Compound & Symmetry & System & Method & Result & expt. \\
\hline
gamma-MoC & - & - & r2SCAN & formation energy per atom -0.16 eV per atom & formation enthalpy = -8.4 kJ/mol (simple hexagonal, 298 K) \\
tetragonal MgZrN$_{2}$ & I4$_{1}$/amd & - & HSE06 & computed minimum direct band gap 1.61 eV; crystal density 5.26 g/cm3 & - \\
B1 RbCl & - & - & PBE & polycrystalline shear modulus in the Voigt-Reuss-Hill approximation 7.67 GPa; aggregate Young's modulus Y (VRH) 19.51 GPa; stiffness matrix element C11 31.78 GPa; stiffness matrix element C12 5.44 GPa; stiffness matrix element C44 5.26 GPa; ν$_{VRH}$ 0.271 & shear modulus = 7.5 GPa (cubic, 293 K, polycrystalline average calculated from single-crystal elastic data), Young's modulus = 21 GPa (cubic, polycrystal, 293 K), C11 = 36.34 GPa (NaCl structure, single crystal, 298 K, adiabatic, ultrasonic), C12 = 6.15 GPa (NaCl structure, single crystal, 298 K, adiabatic, ultrasonic), C44 = 4.75 GPa (B1, single crystal, 298 K, adiabatic), Poisson's ratio = 0.268 (298.15 K) \\
tetragonal AlPSe$_{4}$ & I-4 & - & SCAN & formation energy per atom -0.46 eV per atom & - \\
tetragonal Ni$_{2}$H & P4/nmm & double counting: fixed, kelvin: 600 & PBEsol+DMFT at 600 K with a fixed double counting & magnetic-ion character at the poorer band edge in DMFT, set to 0 if gapless or if a wide band determines the gap 0.0 % & - \\
orthorhombic KTcO$_{4}$ & Pnma & - & r2SCAN & V/N 16.7 Å3/atom & KTcO4 (I41/a): volume = 16.99 Å³/atom (diffraction) \\
monoclinic KHSO$_{4}$ & P2$_{1}$/c & - & r2SCAN+rVV10 & computed bandgap energy 6.39 eV & - \\
kesterite-type Cu$_{2}$HgGeS$_{4}$ & - & - & r2SCAN & net magnetic moment μ 0.00 μB per atom & - \\
tetragonal SrMg$_{3}$Zn & P4/nmm & - & r2SCAN & phonon-limited resistivity at 300 K along the most conductive direction (r2SCAN) 7.02 μΩ-cm; maximum-to-minimum directional resistivity ratio from the r²SCAN functional 10.29; phonon-limited resistivity at 77 K from the Ziman formula (r2SCAN) 1.69 μΩ-cm; r2SCAN phonon-limited TCR at 300 K 0.359 % per K; r2SCAN Drude scattering time τ at 300 K 20.5 fs; r2SCAN plasma frequency 4.88 eV & - \\
cubic Cs$_{3}$LaCl$_{6}$ & Fm-3m & - & r2SCAN+rVV10 & formation energy per atom -2.46 eV per atom & - \\
hexagonal WCo$_{2}$P$_{3}$ & P-6m2 & element: Co & PET-OMat, harmonic (on a structure that the potential relaxed and DFT didn't) & lowest zone-center optical phonon frequency (MLIP, imaginary shown as negative) 137 cm⁻¹; maximum phonon frequency at Γ from a machine-learned interatomic potential (no NAC) 368 cm⁻¹; lowest phonon frequency at cell-doubling wavevectors from a machine-learning potential (negative if imaginary) -93 cm⁻¹; most negative phonon frequency (MLIP, 0 if no imaginary modes) -93 cm⁻¹; maximum phonon frequency (machine-learning potential) 412 cm⁻¹ & - \\
tetragonal WIr$_{2}$Ti & P4/mmm & - & r2SCAN & lowest optical phonon frequency at Γ (imaginary shown as negative) 88.64 cm⁻¹ & - \\
CsCl-type IrAl & - & (001)-plane biaxial strain: -0.5% & PET-OMat-S (machine-learned potential) & strain energy 0.618 meV atom⁻¹; mean in-plane normal stress in the tension-positive convention -1.397 GPa & - \\
orthorhombic Mn$_{9}$Al & C222$_{1}$ & - & r2SCAN & formation energy per atom -0.06 eV per atom & - \\
cubic KBa & Pm-3m & - & LDA & V/N 59.1 Å3/atom & - \\
monoclinic ZrTi$_{3}$O$_{8}$ & C2/m & (001)-plane biaxial strain: +2% & rigid-ion Morse (force field) & strain energy 10.07 meV atom⁻¹; mean in-plane normal stress in the tension-positive convention 7.177 GPa & - \\
fcc Ir & Fm-3m & (001)-plane biaxial strain: +3% & optB88-vdW & ρλ perpendicular to the c-axis 3.628 10⁻¹⁶ Ω m²; product of resistivity and electron mean free path along the c direction 4.130 10⁻¹⁶ Ω m²; strain energy 41.80 meV atom⁻¹; mean in-plane normal stress in the tension-positive convention 14.39 GPa & - \\
trigonal Ti$_{3}$VSn$_{2}$N$_{2}$ & P3m1 & - & r2SCAN & crystal density 6.73 g/cm3; E$_{coh}$ 5.39 eV per atom; Fermi-level density of states 0.58 per eV per atom & - \\
hexagonal YHPo & P-6m2 & - & HSE06 & V/N 20.6 Å3/atom & - \\
orthorhombic NH$_{4}$NO$_{3}$ & Cmm2 & - & optB86b-vdW & formation energy per atom -0.54 eV per atom & NH4NO3 (Pmmn): formation enthalpy = -366 kJ/mol \\
trigonal NiClF & P3m1 & - & r2SCAN+U+rVV10 & V/N 15.3 Å3/atom & - \\
tetragonal KNaRu$_{2}$As$_{2}$ & P4mm & - & r2SCAN+rVV10 & formation energy per atom -0.45 eV per atom & - \\
In2Ni & I4/mcm & - & r2SCAN & computed bandgap energy 0.00 eV & - \\
Rb₂ThF₆ & P6̄2m, No. 189 & - & r2SCAN+rVV10 & crystal density 5.63 g/cm3; E$_{coh}$ 5.41 eV per atom & - \\